* TiRh3 intermetallic (Pm-3m, cubic): rSCAN cell volume per atom 14.0 Å3/atom [experiment: volume = 13.96 Å³/atom (diffraction)]